DFT results

(310) cadmium indium sulfide surface (space group Fd-3m), half a plane of InS2 termination above S, from the bulk band edges by r²SCAN → surface ionisation energy 6.64 eV
(010) K2PbSeTe surface (space group P21/m), 13.5 Å film by TASK → surface ionisation energy 3.96 eV
(110) zinc-blende ZnTe surface by r2SCAN+rVV10 → surface ionisation energy 5.39 eV; vs experiment: surface ionisation energy = 5.76 eV ((110) face)
(001) anti-K2NiF4-type Ba4As2O surface by r2SCAN+rVV10 → surface ionisation energy 2.78 eV
(10-12) cinnabar-type mercury selenide surface, Se termination above Hg, from the bulk band edges by HSE06 → surface ionisation energy 5.94 eV; vs experiment: HgSe (F-43m): surface ionisation energy = 5.8 eV (photoelectric threshold)
(010) rubidium vanadyl phosphate surface (space group P212121), O termination above P, 2 O and O, from the bulk band edges by r2SCAN+U → surface ionisation energy 7.44 eV
(100) Ba3In2(PO4)4 surface (space group P21/c), O (out of PO) termination above O, P (out of PO) and O, from the bulk band edges by r²SCAN → surface ionisation energy 8.97 eV
KNbO3 (space group R-3), (10-11) surface, 9.1 Å film by HSE06 → surface ionisation energy 6.93 eV
(001) scandium(III) telluride surface (space group Fddd), 6.1 Å film by r²SCAN → surface ionisation energy 5.08 eV
(010) MgCd2S3 surface (space group Immm), 10.7 Å film by r²SCAN → surface ionisation energy 5.39 eV
TlTmS2 (space group R-3m), (10-110) surface, ending in S over TlTm, from the bulk band edges by HSE06 (remark: 4f levels left out) → surface ionisation energy 4.91 eV
AgTi2(PO4)3 (space group R-3c), (10-14) surface, ending in O over TiO, from the bulk band edges by HSE06 → surface ionisation energy 7.71 eV
ZrSSe, sheet by GGA-PBEsol (remark: doubtful) → ionisation energy 6.46 eV
BaSn2S5 (space group Pccn), (010) surface, ending in S over Sn, from the bulk band edges by HSE06 → surface ionisation energy 6.73 eV
(11-20) CsLi2BiBr6 surface (space group R-3), 10.4 Å film by r²SCAN → surface ionisation energy 6.89 eV
(110) thortveitite-type scandium pyrogermanate surface (space group C2/m), 2 O termination above Sc, from the bulk band edges by r²SCAN → surface ionisation energy 8.01 eV
(11-20) barium hexafluoroplatinate surface (space group R-3m), 2 F termination above BaPtF2, from the bulk band edges by HSE06 → surface ionisation energy 9.29 eV
(0001) copper(III) oxide surface (space group R-3c), Cu termination above 3 O, from the bulk band edges by HSE06 → surface ionisation energy 7.42 eV
(110) SrCa3IrO6 surface (space group C2), Sr termination above O, from the bulk band edges by r²SCAN → surface ionisation energy 2.97 eV
(010) wurtzite-derived Zn3MoN4 surface by r²SCAN → surface ionisation energy 5.54 eV
Eu3As2S8 (space group R-3c), (01-12) surface, ending in 2 S over Eu, from the bulk band edges by r2SCAN+rVV10 → surface ionisation energy 3.93 eV
(11-20) ordered CdTe0.8S0.2 surface (space group R3m) by r²SCAN → surface ionisation energy 5.61 eV
(210) ordered Mg0.25Cd0.75S surface (space group P-43m), half a plane of Cd termination above half a plane of S, Mg (out of MgCd) and 2 S, from the bulk band edges by HSE06 → surface ionisation energy 6.40 eV
(100) barium titanate surface (space group Amm2), half a plane of BaO termination above TiO2, from the bulk band edges by r²SCAN → surface ionisation energy 4.10 eV